Computed values

We ran HSE06 on Na₄Al₃HSi₃O₁₄ (space group Cc, monoclinic) and found that its calculated lowest direct bandgap is 4.98 eV.
When Ca3(BO3)2 (space group R-3c) is calculated with GW (G0W0 from r2SCAN), the calculated lowest direct bandgap is 7.94 eV, the spectral weight of the quasiparticle peak at the VBM is 0.80 and the quasiparticle weight at the conduction band minimum is 0.86.
When BaAt₂ (space group P6̄2m, hexagonal) is calculated with r2SCAN+rVV10, the calculated lowest direct bandgap is 2.84 eV, the calculated band gap with SOC is 1.94 eV and the calculated minimum direct band gap with spin-orbit coupling is 1.94 eV.
We ran r2SCAN+rVV10 on RbK₃Np₂Se₆ (space group C2/m, monoclinic) and found that its calculated lowest direct bandgap is 0.90 eV and its calculated band gap with SOC is 0.77 eV.
We ran HSE06 on Sr₂MgS₃ (space group P3̄m1, trigonal) and found that its calculated lowest direct bandgap is 4.08 eV and its calculated band gap with SOC is 3.46 eV.
When Ba2SnTe3 (space group C2/c) is calculated with HSE06, the calculated lowest direct bandgap is 2.28 eV, the calculated band gap with SOC is 2.16 eV and the calculated minimum direct band gap with spin-orbit coupling is 2.18 eV.
We ran HSE06 on SrBiCuTe₃ (space group P2₁/m, monoclinic) and found that its calculated lowest direct bandgap is 1.30 eV, its calculated band gap with SOC is 0.49 eV and its calculated minimum direct band gap with spin-orbit coupling is 0.52 eV.
We ran HSE06 on CuGaGeSiAs₂P₂ (space group P1, triclinic) and found that its calculated lowest direct bandgap is 1.31 eV, its calculated band gap with SOC is 1.08 eV, its density ρ is 4.56 g/cm3 and its energy relative to competing phases is 14 meV/atom.
We ran HSE06 on Y₂(SO₄)₃ (space group C2/c, monoclinic) and found that its calculated lowest direct bandgap is 7.42 eV and its calculated band gap with SOC is 7.37 eV.
When Sr₂LaTaO₆ (space group P2₁/c, monoclinic) is calculated with HSE06, the calculated lowest direct bandgap is 5.50 eV, the calculated band gap with SOC is 5.30 eV and the calculated minimum direct band gap with spin-orbit coupling is 5.44 eV.
Measurements on Si3N4 (Fd-3m) find a band gap of 5.05 eV (γ, spinel, direct). We ran B3LYP on γ-Si3N4 (space group Fd-3m) and found that its calculated lowest direct bandgap is 5.31 eV.
When CH₄N₆ (space group P2₁/c, monoclinic) is calculated with HSE06, the calculated lowest direct bandgap is 5.46 eV and the calculated band gap with SOC is 5.39 eV.
We ran PBE0 on CaC2-type KO₂ and found that its calculated lowest direct bandgap is 3.42 eV.
We ran r2SCAN+rVV10 on Rb₂Hg₂PtBr₈ (space group C2/m, monoclinic) and found that its calculated lowest direct bandgap is 1.97 eV and its calculated band gap with SOC is 1.61 eV.
We ran HSE06 on KNaLa₂Br₈ (space group P2/m, monoclinic) and found that its calculated lowest direct bandgap is 4.76 eV, its calculated band gap with SOC is 4.63 eV and its calculated minimum direct band gap with spin-orbit coupling is 4.63 eV.
When LiBaB₉O₁₅ (space group R3̄c, rhombohedral) is calculated with rev-vdW-DF2, the calculated lowest direct bandgap is 5.45 eV.
We ran r2SCAN on RbLaCu2F8 (space group I422) and found that its calculated lowest direct bandgap is 2.57 eV.
Experiment gives KSrPS4 (Pnma) a band gap of 3.92 eV (orthorhombic, TlEuPS4 type, powder, 300 K, UV-vis diffuse reflectance). When KSrPS₄ (space group Pnma, orthorhombic) is calculated with HSE06, the calculated lowest direct bandgap is 3.75 eV and the calculated band gap with SOC is 3.73 eV.
In the lab, Cs2Hg6S7 (P42nm) shows a band gap of 1.63 eV (single crystal, direct, undoped). We ran HSE06+D3 on Cs₂Hg₆S₇ (space group P4₂nm, tetragonal) and found that its calculated lowest direct bandgap is 1.55 eV.
We ran HSE06 on MnInCl2F (space group P4/mmm) and found that its calculated lowest direct bandgap is 2.49 eV.
In the lab, PbCuAsS3 (Pmn21) shows a band gap of 1.31 eV (orthorhombic). When seligmannite PbCuAsS₃ (at the r2SCAN geometry) is calculated with CAM-B3LYP, the calculated lowest direct bandgap is 4.24 eV.
We ran HSE06 on K₂Tl₂Se₂S (space group C2/m, monoclinic) and found that its calculated lowest direct bandgap is 0.59 eV, its calculated band gap with SOC is 0.43 eV and its calculated minimum direct band gap with spin-orbit coupling is 0.57 eV.
In the lab, NiMnO3 (rhombohedral, R-3) shows a band gap of 2.2 eV (nanostructure, UV-visible absorption). When ilmenite-type NiMnO₃ is calculated with HSE06, the calculated lowest direct bandgap is 3.40 eV.
When Li₂FeIn(P₂O₇)₂ (space group P1, triclinic) is calculated with HSE06, the calculated lowest direct bandgap is 4.25 eV.